According to r2SCAN+rVV10, C3H10Mn2N2Se2 [No. 36] has a slope of Eg versus pressure of -68.2 meV/GPa, a theoretical bandgap volume deformation potential αV of 1.63 eV, a theoretical dE_g^dir/d ln V of 1.53 eV, a slope of ln(magnetic moment) vs. ln(volume) of 0.10 and a modulus of hydrostatic compression of 23.9 GPa.

At the r2SCAN+rVV10 level, Li2UGeTe4 [P2/m] shows a heat of formation of -0.8 eV per atom.

According to r²SCAN, Co8BC3 [No. 12] has a volume of 9 A^3/atom.

According to r²SCAN, PaNaP2 [No. 166] has an electron effective mass m* of 3.60 m₀.

At the SCAN level, ThHf2O3I6 [No. 8] (remark: doubtful: it includes the strain energy of another functional's geometry) shows an energy relative to the composition-weighted average of ThOI2 and HfOI2 in their R3m forms of 17.89 meV/atom.

According to PET-MAD-S 1.6 (machine-learned potential), SrPtO3 [P63mc] has a volume of 14 A^3/atom.

At the r²SCAN level, AlTa2V3 [No. 123] shows a theoretical band gap Eg of 0.0 eV.

According to r²SCAN, SnGaAu3 [No. 11] has an avg. Bader vol. (Au) of 22.4 Å3, an avg. Bader vol. (Ga) of 14.0 Å3 and an avg. Bader vol. (Sn) of 20.1 Å3.

According to optB88-vdW, AuLi2Si [No. 216] has a DOS near EF (about ±0.2 eV) of 0.263 states/eV per atom and a mean Fermi velocity ⟨vF⟩ of 9.428 10⁵ m/s.

At the r2SCAN+rVV10 and r2SCAN level, GaAgGeSe4 [No. 82] shows a Fröhlich α (electrons) of 0.334, a conduction-band polaron binding energy of 8.5 meV, an electron polaron effective mass of 0.19 m₀ and a ⟨ħω_LO⟩ of 25 meV.

According to r2SCAN+rVV10, ScCu3Te4 [No. 215] has a Te quadrupolar asymmetry parameter ηQ of 0.00.

According to r2SCAN+rVV10, InTlGe2Cl8 [No. 2] has a Ge 4s orbital occupancy per atom of 1.8, a centroid of the occupied Ge 4s PDOS (E_VBM = 0) of -5.40 eV, a Ge 4p orbital occupancy per atom of 1.6, a Cl 3p orbital occupancy per atom of 5.4 and a centroid of the occupied Cl 3p PDOS (E_VBM = 0) of -2.08 eV.

According to DFT-LDA, LiRuBi2O6 [R3] (remark: not the ground state; doubtful) has a volume of 12 A^3/atom.

At the r²SCAN level, Vac_Sc^{0} in Sc4La4AsSe10Br [No. 1] shows a change in total cell magnetization due to one vacancy of 1 μ_B.

At the r2SCANh level, BiInO3 [Pna21] shows a static relative permittivity of 54. As measured, BiInO3 (Pnma) has a static permittivity of 45 (film, impedance analyser).

At the r2SCAN+rVV10 level, trigonal boria-type B2O3 (01−11) covered by Pb (001) shows an interlayer distance at the interface of 3.06 Å.

According to PET-OMat-S+D3(BJ) (machine-learned potential), Sb_As in chalcopyrite CdGeAs2 [No. 122] (sublattice concentration 1/16) has an energy of substitution of 0.4 eV.

According to r²SCAN, CuPd9Ta2 [No. 123] has a plasma frequency ωp of 2.97 eV, an RMS Fermi velocity of 4.51 ×10⁵ m/s, a resistivity–mean free path product (ρλ) of 28.5 ×10⁻¹⁶ Ω m², a lowest Drude plasma frequency of 2.14 eV, a highest plasma frequency ωp in any direction of 3.31 eV and a ρλ product along the best axis of 22.7 ×10⁻¹⁶ Ω m².

According to HSE, CdZnAu2Mg4Ba2 [No. 99] (superlattice period 2 + 2) (remark: doubtful) has a DOS near EF (about ±0.4 eV) of 0.509 states/eV per atom.

According to r2SCAN+SOC, Co2RuTa [No. 139] has a DOS near EF (about ±0.4 eV) of 0.925 states/eV per atom.

According to r²SCAN, Cr3GeC [No. 63] has a shear modulus G of 94.4 GPa, a Young's modulus of elasticity of 231 GPa, a transverse contraction ratio of 0.22, a volumetric mass density of 6.77 g cm⁻³, a modulus of hydrostatic compression of 139 GPa and an A^U of 0.50.

According to rVV10, a sheet of SrCdAsI [R-3m] (2 layers) has a cleavage energy of 0.2 J/m2.

At the r²SCAN level, a (110)-oriented surface of TaInF6 [No. 225] (outermost layer 2 F, subsurface InTaF2) shows an outward relaxation of surface F atoms relative to the slab center of -0.22 Å.

At the r2SCAN+rVV10 shifted to the HSE06 gap level, CaPbCdCl6 [P-31c] shows an ordinary-ray index of refraction at a wavelength of 589 nm of 1.92 and a refractive index nc at 589 nm of 1.90.